Calculated properties

As measured, unstrained CsAu (Pm-3m) has an optical gap of 2.6 eV (optical absorption).
Task: estimate the HSE06@PBE result for cesium auride (CsAu) in Pm-3m (+1.6% biaxial strain in the (110) plane).
Answer: computed energy band gap 1.01 eV

Q: What does DFT-HSE06 give for KBi2NbO6 in P-3?
A: The computed energy band gap is 3.80 eV.

When K (bcc, Im-3m) at ambient pressure is measured, the band gap is 0 eV (a metal, no gap).
Q: What does PBE+D3(BJ) give for potassium (K) in Im-3m (at 1 GPa)?
A: The computed energy band gap is 0.00 eV.

Q: What does DFT-PBE give for LuBi2O4Br in P4/mmm (on the lattice of LuBi2O4Cl)?
A: The computed energy band gap is 1.24 eV.

Task: estimate the DFT-HSE06 result for Li2Tl2SiO4 in P21.
Answer: computed energy band gap 2.43 eV

Q: What does DFT-r2SCAN give for γ-germanium nitride in Fd-3m?
A: The computed energy band gap is 2.68 eV.

Measurements on unstrained NaF (rock-salt, Fm-3m) find a band gap of 12.0 eV (approximate).
Task: estimate the AM05 result for B1 sodium fluoride (+1% biaxial strain in the (001) plane, other dimensions held).
Answer: computed energy band gap 6.24 eV

Measurements on unstrained GaAs (F-43m) find a band gap of 1.43 eV (bulk).
Q: What does GW (G₀W₀@PBE) give for gallium arsenide (GaAs) (-4.5% biaxial strain in the (001) plane)?
A: The computed energy band gap is 1.24 eV.

Task: estimate the DFT-HSE06 result for Pb3Te2Se in P-3m1.
Answer: computed energy band gap 0.99 eV

In the lab, Mg0.5Zn0.5O (alloy) shows a band gap of 4.5 eV (film).
Q: What does HSE06@PBE give for ordered Mg0.5Zn0.5O in R-3m (+4.5% biaxial strain in the (0001) plane, other dimensions held)?
A: The computed energy band gap is 3.79 eV.

Q: What does rSCAN give for InW in Pm-3m?
A: The computed energy band gap is 0.00 eV.

Experimentally, TlBr (cubic, Pm-3m) has a band gap of 2.68 eV (298 K).
Q: What does DFT-HSE06 give for NaCl-type thallium(I) bromide?
A: The computed energy band gap is 2.71 eV.

Task: estimate the DFT-HSE06 result for FrAgAt2 in I-4m2.
Answer: computed energy band gap 2.16 eV

Task: estimate the DFT-HSE06 result for tungsten tetrachloride (WCl4) in C2/m.
Answer: computed energy band gap 1.10 eV

Q: What does DFT-r2SCAN give for NaSn3 in I4132?
A: The computed energy band gap is 0.00 eV.

Q: What does DFT-HSE06 give for LiRhRuI6 in Fdd2?
A: The computed energy band gap is 1.41 eV.

Measurements on LiBiO3 (Pccn) find an optical gap of 1.8 eV (diffuse reflectance).
Q: What does DFT-HSE06 give for lithium bismuthate (LiBiO3) in R3c?
A: The computed energy band gap is 1.68 eV.

Q: What does PBE0 give for ordered AlAs0.5Sb0.5 in P-4m2?
A: The computed energy band gap is 1.97 eV.

Task: estimate the r2SCAN+rVV10 result for Cu(IO3)3 in P63.
Answer: computed energy band gap 1.14 eV

Experimentally, NbAs (I41md) at ambient pressure has a band gap of 0 eV (a metal, no gap).
Q: What does MS2 give for niobium arsenide (NbAs) in I41md (at 10 GPa)?
A: The computed energy band gap is 0.00 eV.

Experimentally, ZnO (phase not stated) has a band gap of 3.2 eV (near room temperature).
Task: estimate the DFT-HSE06 result for body-centered tetragonal zinc oxide.
Answer: computed energy band gap 2.54 eV

Task: estimate the HSE06+D3 result for strontium trisulfide (SrS3) in P-421m.
Answer: computed energy band gap 2.56 eV

Task: estimate the DFT-r2SCAN result for PbCdS2 in R-3m.
Answer: computed energy band gap 1.21 eV

In the lab, TiSnO3 (R-3) shows a band gap of 1.82 eV (powder, diffuse reflectance).
Task: estimate the DFT (LDA) result for ilmenite TiSnO3.
Answer: computed energy band gap 0.90 eV